Computed values

compound	symmetry	system	method	result	experiment
LuAlO3	Imma	-	r2SCAN	highest polar LO phonon frequency 810 cm-1	-
Ge3Se4	#19	start: HSE06	GW (G0W0@HSE06)	theoretical band-gap energy 1.3 eV	-
C14 Laves phase CsNa2	P63/mmc	-	r2SCAN	11 component of the elastic stiffness tensor in Voigt notation 7.5 GPa; 12 component of the elastic stiffness tensor in Voigt notation 2.9 GPa; 13 component of the elastic stiffness tensor in Voigt notation 2.6 GPa; 33 component of the elastic stiffness tensor in Voigt notation 8.3 GPa; 44 component of the elastic stiffness tensor in Voigt notation 2.0 GPa	-
anatase titania	-	biaxially strained by -1% in the (100) plane	GFN1-xTB (tight binding)	theoretical band-gap energy 1.7 eV	unstrained TiO2 (anatase, I41/amd): band gap = 3.2 eV
ordered Zr0.75Ti0.25Se2	#65	+1.5% uniaxial deformation along [010]	HSE06	longest Ti bond length in the first coordination shell 2.722 angstrom; average Poisson strain -0.243 %	-
HfZrNi	#69	-	r2SCAN	Zr quadrupolar coupling constant C_Q (absolute value) 45.1 MHz; highest nuclear quadrupole resonance frequency of zirconium 12.3 MHz; EFG V_zz (Ni) -1.54 ×10²¹ V/m²; Ni-site field-gradient asymmetry parameter 0.56; Ni quadrupolar coupling constant C_Q (absolute value) 6.04 MHz; highest nuclear quadrupole resonance frequency of nickel 3.18 MHz	-
Zr2CSb	#194	-	PBEsol with spin–orbit coupling	ħω_ph at 50% of cumulative ρ(77 K) 13 meV	-
La2RhAl7	#115	-	r2SCAN	distance between nearest aluminum atoms 2.54 angstrom; first-neighbor distance r(Rh–Al) 2.54 angstrom; first-neighbor distance r(La–Al) 3.26 angstrom	-
LiTlSrCl4	#11	-	r2SCAN with spin–orbit coupling	valence-band spin splitting Δ_v 0.00 meV; valence-band spin-splitting coefficient α 0.00 eV Å; conduction-electron spin splitting 0.00 meV; conduction band spin splitting parameter α_c 0.00 eV Å	-
Tc2Fe4Ga2C	#123	-	r2SCAN	shear modulus μ 72 GPa; Young's modulus 192 GPa	-
HfNiRh2	P4/mmm	-	r2SCAN	EFG V_zz (Hf) -2.06 ×10²¹ V/m²; Hf-site field-gradient asymmetry parameter 0.00; Hf quadrupolar coupling constant C_Q (absolute value) 168 MHz; highest nuclear quadrupole resonance frequency of hafnium 36.1 MHz; EFG V_zz (Ni) 0.07 ×10²¹ V/m²; Ni-site field-gradient asymmetry parameter 0.00	-
Cs3Mo6O2(PO4)2(P2O7)4	P-1	-	r2SCAN+U	⟨q_Bader⟩(Cs) 0.93 e; ⟨q_Bader⟩(Mo) 2.43 e; ⟨q_Bader⟩(P) 3.89 e; ⟨q_Bader⟩(O) -1.48 e	-
cubic perovskite RbPaO3	-	-	r2SCAN	formation energy relative to the convex hull 0.0 meV/atom; cohesive energy 6.49 eV per atom; density 7.19 g/cm^3; heat of formation with spin-orbit effects included -3.377 eV per atom	-
NaVO2F2	#4	-	G0W0 with the Bethe-Salpeter equation (from r2SCAN)	lowest direct excitonic transition energy from G₀W₀ and the Bethe–Salpeter equation 3.08 eV; theoretical E_b of the optical-gap exciton 2.07 eV	-
Ag7ScF12	R-3	-	r2SCAN	F_vib including zero-point energy at 50 K 31 meV/atom; F_vib including zero-point energy at 100 K 26 meV/atom; F_vib including zero-point energy at 200 K 3 meV/atom; F_vib including zero-point energy at 298 K -29 meV/atom; F_vib including zero-point energy at 600 K -172 meV/atom; F_vib including zero-point energy at 1000 K -421 meV/atom	-
TlCu3Te3	#148	-	r2SCAN+rVV10	EFG V_zz (Tl) -9.45 ×10²¹ V/m²; Tl-site field-gradient asymmetry parameter 0.00; EFG V_zz (Cu) 1.35 ×10²¹ V/m²; Cu-site field-gradient asymmetry parameter 0.67; Cu quadrupolar coupling constant C_Q (absolute value) 7.18 MHz; highest nuclear quadrupole resonance frequency of copper 3.85 MHz	-
GeSeTe	#24	-	PET-MAD-S 1.6 (machine-learned potential)	formation energy per atom -0.2 eV per atom	-
Ti3Au2	#139	-	r2SCAN	11 component of the elastic stiffness tensor in Voigt notation 178 GPa; 12 component of the elastic stiffness tensor in Voigt notation 133 GPa; 13 component of the elastic stiffness tensor in Voigt notation 105 GPa; 33 component of the elastic stiffness tensor in Voigt notation 220 GPa; 44 component of the elastic stiffness tensor in Voigt notation 65.1 GPa; 66 component of the elastic stiffness tensor in Voigt notation 96.4 GPa	-
Au9InSn2	P-6m2	-	optB88-vdW	density of states within about 0.4 eV of the Fermi energy 0.340 states/eV per atom	-
RuRhCo2Al4	#139	biaxially strained by +1.5% in the (001) plane	HSE06	volume 12 Å3/atom	-
TiMnIr2Co2Al2	#115	neutral antisite Ti on the Al sublattice (Ti_Al) (site 2 of 2), cell size N_atoms = 32	r2SCAN+rVV10	density of states within about 0.4 eV of the Fermi energy 0.199 states/eV per atom; spin polarization near the Fermi level 84.20 %; net spin magnetic moment per cell 21 μ_B; largest single-site spin moment (m_max) 3.482 μ_B	-
FeRhPt6	#123	-	r2SCAN	interband imaginary permittivity ε″ at 0.5 eV 113; interband imaginary permittivity ε″ at 0.75 eV 75; interband imaginary permittivity ε″ at 1 eV 58; interband imaginary permittivity ε″ at 1.25 eV 43; interband imaginary permittivity ε″ at 1.5 eV 38; interband imaginary permittivity ε″ at 2 eV 30	-
Ti3Te	#221	-	r2SCAN	shear modulus μ 34.0 GPa; Young's modulus 92.4 GPa; Poisson ratio (ν) 0.36; density 6.36 g/cm^3; bulk modulus −V(∂P/∂V) 111 GPa; A_U 16	-
CdZn2SeTe2	#119	-	PBEsol	theoretical lowest direct bandgap 0.759 eV	-